DFT results

compound & symmetry & system & theory & volume [Å^3/atom] & experimental value \\
\hline
MgO & - & at 4.5 GPa & PET-MAD-S 1.6 (machine-learned potential) & 9 & MgO (Fm-3m) at ambient pressure: volume 9.34 Å³/atom (diffraction) \\
Li3La3SnSi2 & P-62m & - & r2SCAN meta-GGA & 25 & - \\
PbNiZr half-Heusler & - & - & r2SCAN meta-GGA & 20 & - \\
Cu$_4$Zr$_3$Si$_2$ & P$\bar{6}$2m, No. 189 & - & r2SCAN meta-GGA & 15 & volume 15.55 Å³/atom (diffraction) \\
CrAcS$_3$ & Imma, No. 74 & - & r2SCAN+rVV10 & 21 & - \\
SnBiAsTe & R3m & - & r2SCAN+rVV10 & 29 & - \\
Ruddlesden–Popper Ti$_2$Sr$_3$O$_7$ & - & - & r2SCAN+rVV10 & 13 & volume 12.92 Å³/atom (diffraction) \\
MnLi$_2$N$_2$ & I$\bar{4}$, No. 82 & - & r2SCAN+rVV10 & 10 & - \\
Pt$_2$GeSi & Pmn2$_1$, No. 31 & -0.75% biaxial strain in the (010) plane & PET-MAD-S 1.6 (machine-learned potential) & 16 & - \\
rock-salt ScN & Fm-3m & +1% uniaxial strain along [001] & DFT (PBEsol) & 11 & unstrained ScN (Fm-3m): volume 11.46 Å³/atom (diffraction) \\
TlHf$_2$C MAX phase & - & - & r2SCAN meta-GGA & 18 & - \\
Cs$_3$CO$_3$F & R$\bar{3}$c, No. 167 & - & r2SCAN meta-GGA & 23 & - \\
AlNb$_2$Ti & P4/mmm, No. 123 & - & PET-OMAD-S (machine-learned potential) & 17 & - \\
Pd$_3$KP$_4$ & P6/mmm, No. 191 & - & r2SCAN meta-GGA & 22 & - \\
LuTe & P$\bar{6}$m2, No. 187 & - & r2SCAN meta-GGA & 28 & LuTe (Fm-3m): volume 26.48 Å³/atom (diffraction) \\
CsAg2PS4 & C2 & - & r2SCAN+rVV10 & 25 & - \\
WC-type NbN & P-6m2 & at 1.5 GPa & r2SCAN meta-GGA & 11 & NbN (P-6m2) at ambient pressure: volume 10.44 Å³/atom (diffraction) \\
AlN & - & -1.5% uniaxial strain along [1-100] & MEAM (force field) & 10 & unstrained AlN (P63mc): volume 10.43 Å³/atom (diffraction) \\
Ge$_2$SiO$_6$ & Fdd2, No. 43 & - & DFT (PBE) & 16 & - \\
Cs$_2$TeI$_4$Br$_2$ & I4/mmm, No. 139 & - & r2SCAN+rVV10 & 42 & - \\
SnAs3 & R-3m & - & r2SCAN meta-GGA & 24 & - \\
VTaN$_2$ & Pmm2, No. 25 & - & DFT (PBE) & 10 & - \\
AlCuAg & P3m1, No. 156 & - & PET-OMat-S (machine-learned potential) & 15 & - \\
Al$_2$PN & R3m, No. 160 & - & DFT-LDA & 15 & - \\
Li2HgO2 & I4/mmm & - & r2SCAN meta-GGA & 12 & - \\
hcp Ti & - & at 5 GPa & MEAM (force field) & 17 & Ti (P63/mmc) at ambient pressure: volume 17.64 Å³/atom (diffraction) \\
AsCl$_7$ & R3m, No. 160 & - & r2SCAN+rVV10 & 46 & - \\
Ag$_4$Na$_4$Se$_2$TeS & I4mm, No. 107 & +0.8% uniaxial strain along [100] & DFT-LDA & 21 & - \\
InGeTe & P$\bar{3}$m1, No. 164 & - & r2SCAN+rVV10 & 31 & - \\
CoBaSiO$_4$ & Cc, No. 9 & - & r2SCAN+U & 15 & - \\
Cd$_3$IBr$_5$ & Cm, No. 8 & - & HSE06+D3 & 29 & - \\
LaN$_2$ & I4/mmm, No. 139 & - & r2SCAN meta-GGA & 15 & - \\